Simulation summary

GW (G0W0@HSE06) gives Ba3Sr3SSe3Te2 [Cm] a computed band gap of 3.01 eV.
r²SCAN gives Ba$_{2}$Sc$_{2}$O$_{5}$ [Pnma] a hole mass (along a) of 0.62 m_e, a hole mass (along c) of 1.4 m_e and a hole mass (along b) of 42 m_e.
r2SCAN+rVV10 predicts that an electron trapped by its own lattice distortion in silicon(IV) selenide [P2$_{1}$/c] has a trapping energy of 0.08 eV, a level below conduction band of 0.90 eV and a distortion energy of 0.82 eV.
r2SCAN+U gives Tl3InV2F9 [C2/m] a volume of 16.7 Å³/atom.
r²SCAN gives ZnInAlGeSb$_{4}$ (103) [I-4] a surface energy of 0.61 J/m2.
GGA-PBEsol predicts that ZnHg4Se5 [I-4m2] has a density of 7.642 g/cm³, a mean distance to the nearest neighbour of 2.596 Å, a lattice constant a of 4.253 Å, a lattice constant c of 30.34 Å and a mean distance from the Zn site to its 4 nearest neighbours of 2.479 Å.
HSE predicts that zinc silicon nitride [R3m] (under an applied pressure of 6 GPa) has a computed band gap of 2.19 eV.
r2SCAN with spin–orbit coupling predicts that BaPt$_{2}$S$_{3}$ [P4$_{1}$2$_{1}$2] (remark: The undoped crystal's own electrons and holes change the coefficient by 10 μV/K or more up to 10¹⁸ per cm³ at 900 K, and the second set's often at heavier doping and lower temperature too. Those values hang on the gap, and on giving electrons and holes the same relaxation time. r2SCAN usually makes a gap too narrow) has a undoped carriers of each sign (600 K) of 1.8e+15 per cm³ and a undoped carriers of each sign (900 K) of 2e+17 per cm³.
HSE06 with spin–orbit coupling gives electrons in V2MoO8 [C2/m] a Seebeck coefficient at 300 K (doping 1e+18 per cm³) of -416 μV/K, a Seebeck coefficient at 300 K (doping 1e+19 per cm³) of -218 μV/K and a Seebeck coefficient at 300 K (doping 1e+20 per cm³) of -49 μV/K.
SevenNet-l3i5 (machine-learned potential) predicts that Co$_{2}$MnGa [P4/mmm] (relaxed from P4/mmm polymorph 2) (remark: doubtful: it relaxed to a cell whose proportions differ from the given one's by over 8%) has an elastic constant C44 of 109.6 GPa, an energy relative to the P4/mmm (form 1) structure of 41.24 meV/atom, a Poisson's ratio (Hill average) of 0.311, a longitudinal speed of sound in a polycrystal of 4.614 km/s, a transverse speed of sound in a polycrystal of 2.414 km/s and an elastic Debye temperature of 353.0 K. Measurements on Co2MnGa (L21 full Heusler, Fm-3m) find a Debye temperature of 360 K (single crystal, calorimetric, specific heat).
r2SCAN+rVV10 gives α-beryllium diiodide [Ibam] a mean electron effective mass of 0.89 m_e.
r2SCAN+rVV10 gives amorphous In35Sn35Ge30 oxide (remark: a learned potential made the glass) a density of 6.05 g/cm³.
r2SCAN+U gives BaCo$_{4}$Sb$_{2}$O$_{12}$ [I4/m] a distance to the next valence band of 0.00 eV.
Boltzmann equation in r2SCAN gives Pd3GeO8 [R-3m] (temperature: 300) a mean lattice thermal conductivity in r2SCAN at 300 K of 54.0 W/(m K), a lattice thermal conductivity in its worst direction at 300 K by the Boltzmann equation in r2SCAN of 53.23 W/(m K), a ratio of the best direction's lattice thermal conductivity to the worst's at 300 K by the Boltzmann equation in r2SCAN of 1.04, a mean width of the phonons, as a share of their frequency, at 300 K by the Boltzmann equation in r2SCAN of 0.40 % and a share of the lattice thermal conductivity that is tunnelling between modes at 300 K by the Boltzmann equation in r2SCAN of 0.00 %.
r²SCAN gives Sc$_{2}$TiZn$_{3}$ [P4/mmm] a states at the Fermi level of 0.54 per eV per atom.
r2SCAN with spin–orbit coupling gives Na$_{6}$ZnBr$_{6}$Cl$_{2}$ [Fm-3m] a valence spin splitting of 0.00 meV, a valence spin splitting coefficient α of 0.00 eV Å, a conduction spin splitting of 0.00 meV and a conduction spin splitting coefficient α of 0.00 eV Å.
r²SCAN predicts that LiCuMn$_{5}$Te$_{8}$ [P3m1] has a bulk modulus of 46 GPa.
GGA-PBEsol gives a (110) surface slab of MnFeAl$_{2}$ (~8 Å thick, outermost Al replaced by Ti) a mean distance to the nearest neighbour of 2.446 Å, a height between the outermost atoms of 6.201 Å and a distance from a replaced site to the nearest atom of the rest of the film of 2.427 Å.
r²SCAN predicts that Ba2Sr2Ga3 [C2/m] has a field gradient Vzz (Ba) of 7.97 ×10²¹ V/m², a field gradient's asymmetry (Ba) of 0.58, a quadrupole coupling size (Ba) of 45.5 MHz, a highest NQR line (Ba) of 24.0 MHz, a field gradient Vzz (Sr) of 1.97 ×10²¹ V/m² and a field gradient's asymmetry (Sr) of 0.83.
r²SCAN gives ScAg$_{2}$Si$_{2}$ [I4/mmm] an elastic constant (C11) of 147 GPa, an elastic constant (C12) of 88.9 GPa, an elastic constant (C13) of 83.3 GPa, an elastic constant (C33) of 185 GPa, an elastic constant (C44) of 49.2 GPa and an elastic constant (C66) of 49.3 GPa.
r²SCAN gives In$_{3}$Sn$_{2}$ [R-3m] a field gradient Vzz (Sn) of -0.70 ×10²¹ V/m² and a field gradient's asymmetry (Sn) of 0.00.
r²SCAN predicts that V$_{6}$PdSn [Pm-3] has an interband ε2 (0.5 eV) of 76, an interband ε2 (0.75 eV) of 61, an interband ε2 (1 eV) of 48, an interband ε2 (1.25 eV) of 46, an interband ε2 (1.5 eV) of 42 and an interband ε2 (2 eV) of 29.
r2SCAN+SOC predicts that InGa$_{5}$N$_{5}$Sb [P3m1] has a density of states within about 0.4 eV of the Fermi level of 0.098 states/eV per atom.
r²SCAN gives CoNi$_{2}$Ir$_{3}$ [C2/m] a states at the Fermi level per eV per atom of its element (Co 3d) of 1.01, a states at the Fermi level per eV per atom of its element (Ni 3d) of 0.91 and a states at the Fermi level per eV per atom of its element (Ir 5d) of 0.96.